Within HSE06 hybrid DFT, a sheet of InSe (two layers, parallel, Se over a hollow) is found to have a calculated smallest direct gap of 1.843 eV.
AlBNAs (space group R3m) was studied in r2SCAN meta-GGA, where its hole mass (harmonic mean over directions) equals 0.297 m_e.
NaCl-type HfC was studied in DFT (PBE), where its lattice constant a equals 4.657 Å, its density equals 12.53 g/cm³, its mean distance to the nearest neighbour equals 2.329 Å and its shortest distance between two atoms equals 2.329 Å. Experimentally, it has a = 4.65 Å (fcc) and a density of 12.6 g/cm³ (theoretical density).
cubic CsAu (space group Pm$\bar{3}$m) was studied in CHGNet 0.3.0 (machine-learned potential), where its volume equals 42.9 Å³ per atom. In experiments on it, the volume is 38.60 Å³/atom (293 K, diffraction).
monoclinic Cu$_2$S (space group C2/c) was studied in HSE06 hybrid DFT, where its calculated least direct gap equals 1.72 eV. Experiment gives Cu2S (γ (chalcocite), P21/c) a smallest direct gap of 1.83 eV (film, 300 K, transmission and reflection).
rock-salt LiBr (at 10 GPa) was studied in DFT (PBE), where its shear modulus (Hill average) equals 35.14 GPa, its Young's modulus (Hill average) equals 89.32 GPa, its elastic constant C11 equals 124.0 GPa, its elastic constant C12 equals 35.43 GPa and its elastic constant C44 equals 30.08 GPa. As measured, LiBr (Fm-3m) at ambient pressure has a C12 of 18.8 GPa (single crystal, 298 K) and a C44 of 19.1 GPa (single crystal, 298 K). As measured, LiBr (NaCl structure, Fm-3m) at ambient pressure has a Young's modulus of 37.67 GPa (polycrystal, 298 K, Voigt-Reuss-Hill average of single-crystal constants, from single-crystal elastic constants). As measured, LiBr (NaCl type, Fm-3m) at ambient pressure has a C11 of 39.2 GPa (single crystal, 300 K, adiabatic). As measured, LiBr (rock salt, Fm-3m) at ambient pressure has a shear modulus of 15.06 GPa (295 K, Hill average of single-crystal elastic constants, ultrasonic pulse).
monoclinic WMoTe$_4$ (space group Cm) (at 3 GPa) was studied in HSE06@PBE, where its calculated smallest direct gap equals 1.341 eV.
tetragonal CaPdF$_4$ (space group I4/mcm) was studied in HSE06 hybrid DFT, where its calculated band gap equals 3.49 eV.
Within HSE06@PBE, zinc-blende BeS is found to have a calculated band gap of 4.05 eV. Measurements on BeS (F-43m) find a band gap of 5.5 eV.
Within r2SCAN+rVV10, tetragonal Ti$_4$Ag$_7$Zn$_2$Ga$_3$ (space group P4/mmm) is found to have a density of 8.41 g/cm³, a cohesive energy of 3.63 eV/atom and a states at Fermi level of 0.492 per eV per atom.
monoclinic Ba$_4$Fe$_3$O$_{10}$ (space group C2/m) was studied in r2SCAN+U, where its formation energy equals -2.29 eV per atom.
Within Boltzmann equation in r2SCAN+rVV10, monoclinic K$_3$Na$_3$Sb$_2$ (space group P2$_1$/m) (temperature: 300) is found to have a mean lattice thermal conductivity at 300 K by the Boltzmann equation in r2SCAN of 0.70 W/(m K), a lattice thermal conductivity in its worst direction at 300 K by the Boltzmann equation in r2SCAN of 0.57 W/(m K) and a ratio of the best direction's lattice thermal conductivity to the worst's at 300 K by the Boltzmann equation in r2SCAN of 1.45.